Crystal, Space group, Method, Result, lab value
RbAu(IO₃)₄, C2, r2SCAN, band gap pressure coefficient 7.8 meV/GPa; calculated bandgap volume deformation potential αV -0.16 eV; calculated slope of the minimum direct gap vs. ln(V/V0) -0.51 eV; hydrostatic bulk modulus 20.2 GPa, -
indium titanium telluride (InTi₄Te₈), R3m, r2SCAN+rVV10, "band gap pressure coefficient -12.0 meV/GPa; calculated bandgap volume deformation potential αV 0.54 eV; calculated slope of the minimum direct gap vs. ln(V/V0) 0.83 eV; relative change in magnetic moment per unit volumetric strain, (dM/M)/(dV/V) 0.47; hydrostatic bulk modulus 45.0 GPa", -
thorium hafnium iron hydride (ThHfFe₂H₆), R-3m, r2SCAN, band gap pressure coefficient 1.7 meV/GPa; calculated bandgap volume deformation potential αV -0.24 eV; calculated slope of the minimum direct gap vs. ln(V/V0) -0.32 eV; hydrostatic bulk modulus 144 GPa, -
CrAsS₃, Pnma, r2SCAN+rVV10, "band gap pressure coefficient 50.7 meV/GPa; calculated bandgap volume deformation potential αV -1.63 eV; calculated slope of the minimum direct gap vs. ln(V/V0) -1.46 eV; relative change in magnetic moment per unit volumetric strain, (dM/M)/(dV/V) 0.11; hydrostatic bulk modulus 32.2 GPa", -
C₆H₁₈SSi₂, C2/c, r2SCAN+rVV10, band gap pressure coefficient 379 meV/GPa; calculated bandgap volume deformation potential αV -2.58 eV; calculated slope of the minimum direct gap vs. ln(V/V0) -2.58 eV; hydrostatic bulk modulus 6.8 GPa, -
SnC₂O₄, C2/c, r2SCAN+rVV10, band gap pressure coefficient -68.7 meV/GPa; calculated bandgap volume deformation potential αV 1.31 eV; calculated slope of the minimum direct gap vs. ln(V/V0) 1.29 eV; hydrostatic bulk modulus 19.1 GPa, -
copper indium gallium oxide (Cu₂InGaO₄), P-3m1, r2SCAN, band gap pressure coefficient 24.2 meV/GPa; calculated bandgap volume deformation potential αV -3.46 eV; calculated slope of the minimum direct gap vs. ln(V/V0) -4.19 eV; hydrostatic bulk modulus 143 GPa, -
perovskite RbCoF₃, -, r2SCAN+U, "band gap pressure coefficient -13.9 meV/GPa; calculated bandgap volume deformation potential αV 1.13 eV; calculated slope of the minimum direct gap vs. ln(V/V0) 1.26 eV; relative change in magnetic moment per unit volumetric strain, (dM/M)/(dV/V) 0.06; hydrostatic bulk modulus 81.2 GPa", bulk modulus 80.1 GPa (adiabatic)